[experimental] TiSi2 (Fddd, Z = 8, quoted from Rosenkranz and Frommeyer): unit cell volume = 339.4 Å³
[experimental] MnSbPt (F-43m, Z = 4, diffraction): unit cell volume = 239.5 Å³